Computed values

At the r2SCAN+rVV10 level, Tl4HgTe3 [I4/mcm] shows a density ρ of 9.54 g/cm^3, a cohesive energy of the solid of 2.48 eV/atom and a DOS at EF of 0.25 per eV per atom. According to WC, Cs4ClF3 [Pm-3m, no. 221] (remark: doubtful: it includes the strain energy of another functional's geometry) has an E_mix (ref. CsF and CsCl, both Fm-3m) of 83.83 meV/atom. At the r2SCAN level, RbScMo2O8 [P-3m1, no. 164] shows a self-trapped hole (STH) binding energy of 0.68 eV and a depth of the hole polaron level of 1.79 eV. At the PBEsol with the coupling to phonons level, rock-salt LuSe [Fm-3m, no. 225] shows a Sommerfeld constant γ of 4.37 mJ/(mol K²). According to r2SCAN, from the Fermi surface, RaSn3 [P63/mmc, no. 194] has a mean free-carrier plasma frequency ωpl of 5.04 eV. At the r2SCAN level, Mn5Sb2O12 [R-3, no. 148] shows a maximum magnetic moment on an individual atom of 4.16 μ_B, a μ0M of 0.00 T and a magnetic energy difference ΔE = E_other − EFM (lowest-energy other order) of -43 meV per magnetic atom. At the r2SCAN+rVV10 level, CsCu2I3 [Cmcm, no. 63] shows a total magnetic moment per atom of 0.00 Bohr magnetons per atom. According to PBEsol, O3-type NaCoO2 (under biaxial strain of +1% in the (0001) plane, other dimensions fixed) has a me* of 1.13 m_e. According to PBEsol, Ta2RuCu [I4/mmm, no. 139] has a mean ρ0 × λ over crystal directions of 8.075 10⁻¹⁶ Ω m², a bulk resistivity × MFP, basal plane of 8.108 10⁻¹⁶ Ω m², a (ρλ)_c of 8.010 10⁻¹⁶ Ω m² and a Poisson's ratio (Voigt–Reuss–Hill average) of 0.381. Measurements on Tl3SbS3 (R3m) find an electron mass of 0.12 m_e (10 K, from exciton line shapes in wavelength-modulated reflection) and a hole mass of 0.196 m_e (light holes, 10 K, from exciton line shapes in wavelength-modulated reflection). According to r2SCAN, Tl3SbS3 [R3m, no. 160] has a m*_DOS,e of 1.70 m_e, a lightest principal electron mass of 0.83 m_e, an effective electron mass mn* in the direction of largest mass of 0.85 m_e, a vertical energy gap from the conduction band edge to the next band up of 1.48 eV, a hole density-of-states effective mass of 2.63 m_e and a mh* along the lightest direction of 0.82 m_e. According to DD-r2SCANH with spin-orbit coupling, NaLaTiO4 [Ama2] has a difference between the lowest direct and fundamental band gaps (E_dir − Eg) in DD-r2SCANH of 0.13 eV. According to optB86b-vdW, LiRhSe2 [P-3m1, no. 164] has a density ρ of 6.23 g/cm^3 and an energy relative to competing phases of -10 meV/atom. According to HSE06, BeNbBr6 [P1, no. 1] has a theoretical VBM–CBM gap of 0.99 eV. At the PBEsol level, a CoCuSi2(010) slab [Pmn21, no. 31] (10.4 Å thick film) shows a work function of 4.78 eV. At the PBEsol+DMFT at 600 K with a fixed double counting, paramagnetic level, Co3VSe4 [P-43m] (double counting: fixed, kelvin: 600) shows a band gap of the paramagnetic state from DMFT of 0.0 eV, a DMFT quasiparticle mass enhancement m*/mb of 5.0, a DMFT Sommerfeld coefficient per mole of formula units of 86.6 mJ/(mol K²), a maximum persistent local magnetic moment along one axis in the paramagnetic state (DMFT) of 1.7 μ_B and a maximum instantaneous local moment along a single axis (DMFT) of 2.30 μ_B. According to PET-OMat-S (machine-learned potential), neutral interstitial Ti in alpha-TiCl3 (32-atom cell, Ti-rich growth conditions) (remark: doubtful: it includes the strain energy of another functional's geometry) has an E_form of -0.56 eV. At the PBE+D3(BJ) level, In3GaTeSe3 [P3m1, no. 156] ([11-20]–[1-100] shear strain: +0.75%) shows a strain energy per atom of 0.114 meV/atom and a shearing stress (τ) of 0.162 GPa. According to r2SCAN+U, LiCrTiO4 [Imma] has a volume per atom of 10.3 A^3/atom. According to r2SCAN, K2Au2In [Immm] has a density ρ of 6.55 g/cm^3, a cohesive energy of the solid of 2.50 eV/atom and a DOS at EF of 0.47 per eV per atom. At the PBE0 level, Mg substituting for In in InGaS2 [P-6m2] (1 in 8) (remark: doubtful) shows a total magnetization of the cell of 0.500 μ_B and a largest local magnetic moment (spin contribution) of 0.106 μ_B. According to PBE, ZrTiN2 [P4/mmm, no. 123] has an a-axis length of 3.151 Å, a lattice parameter c of 4.434 Å, a density ρ of 6.304 g/cm^3, a mean nearest-neighbour (NN) spacing of 2.217 Å and a shortest interatomic distance of 2.217 Å. When TaC (Fm-3m) at ambient pressure is measured, the volume is 11.04 Å³/atom (diffraction). At the PBE level, rock-salt TaC [Fm-3m, no. 225] (at 15 gigapascals) shows a volume per atom of 10.8 A^3/atom. At the r2SCAN level, rock-salt SnAs [Fm-3m] (+1% uniaxial strain along [001]) shows a volume per atom of 23.9 A^3/atom. According to r2SCAN+rVV10, TaO2Br [Cmcm] has a density ρ of 7.11 g/cm^3 and a cohesive energy of the solid of 6.41 eV/atom. At the r2SCAN+rVV10 level, BaThAlP3 [Cmcm, no. 63] shows a density ρ of 5.06 g/cm^3, an energy relative to competing phases of 38 meV/atom and a cohesive energy of the solid of 5.11 eV/atom. At the PBEsol, for the best-conducting or the mean polarisation level, Ti4Pt3 [P4/mmm, no. 123] (wavelength: 633, thickness: 10) shows an Epl of the lowest plasmon mode (best-conducting or average polarization) of 12.10 eV. According to PBEsol+DMFT at 600 K with a fixed double counting, paramagnetic, orthorhombic MnCoGe (double counting: fixed, kelvin: 600) has a band gap of the paramagnetic state from DMFT of 0.0 eV, a maximum persistent local magnetic moment along one axis in the paramagnetic state (DMFT) of 3.3 μ_B and a maximum instantaneous local moment along a single axis (DMFT) of 3.47 μ_B. According to r2SCAN, TaNbSi2 [P-6m2, no. 187] has a formation enthalpy of 0.14 eV/atom. According to r2SCAN+U, Rb3Cr4F12 [R-3, no. 148] has a density ρ of 4.06 g/cm^3. At the PET-OMAD-S (machine-learned potential) level, D022 TaAl3 [I4/mmm, no. 139] shows a lowest zone-centre optic mode frequency (negative when imaginary) of 169.3 cm⁻¹. At the r2SCAN level, MgPdF6 [R-3, no. 148] shows a total magnetic moment per atom of 0.00 Bohr magnetons per atom. Experimentally, Ag3Sb (Pmm2) has a volume of 18.69 Å³/atom (diffraction). According to PBEsol, dyscrasite (Ag3Sb) [Pmm2, no. 25] has a volume per atom of 18.8 A^3/atom.